Simulation summary

* BaBeP2O7 [C2]: DD-RSH-CAM with spin-orbit coupling calculated band gap 10.14 eV
* 1T-HfSe2 [P-3m1], isolated sheet, 4-layer: SevenNet-l3i5+D3(BJ) (machine-learned potential) cleavage energy Ecl 0.44 J/m²
* MgCo6P4 [P-6m2]: r2SCAN volume 11.2 Å³/atom; vs expt.: volume 11.62 Å³/atom (diffraction)
* CsHgScSe3 [Cmcm]: r2SCAN+rVV10 volume 29.1 Å³/atom
* C [Fd-3m], +1.6% uniaxial strain along [001], other dimensions held: GW (G0W0 from PBE) calculated Eg (direct) 7.183 eV; vs expt.: unstrained C (diamond, Fd-3m): smallest direct gap 7.4 eV (single crystal, 300 K, type IIa, optical)
* Na3VO4 [I-42m]: r2SCAN+D3 volumetric mass density 2.64 g/cc, energy above the lowest-energy combination of other phases 22 meV per atom; vs expt.: Na3VO4 (cubic): density 2.722 g/cm³
* BAs–BP alloy (15% BP) doped with Be to 10^18.82 cm⁻³ and grown at 900 °C at anion share 0.5: VASP (PBEsol) log₁₀(p/cm⁻³) 18.82, log10 of the solubility limit in cm⁻³ 19.77, dopant supersaturation -0.395 eV
* Lu3In3SnTe7 [R3]: HSE06 calculated smallest valence-to-conduction band separation at the same k-point 1.52 eV, bandgap calculated with spin–orbit coupling (SOC) 1.24 eV
* ordered HgPSe2.5S0.5 [Cc]: r2SCAN+rVV10 magnetic moment per atom 0.00 μB per atom
* CaPd2Sn [Fm-3m], wavelength: 633, thickness: 10: PBEsol lowest plasma energy ħω_p over all polarisations 6.33 eV, reflectivity at 633 nm 65 %, −Re(ε)/Im(ε) at a wavelength of 633 nm 0.70, perceptual lightness L* 79, CIE a* 5, colour coordinate b* 16
* 2H-SnS2: HSE06 calculated smallest valence-to-conduction band separation at the same k-point 2.74 eV; vs expt.: smallest direct gap 2.88 eV (CdI2 type, single crystal, forbidden direct transitions, optical absorption)
* Sn3SeS2 [P213]: r2SCAN formation enthalpy -0.44 eV per atom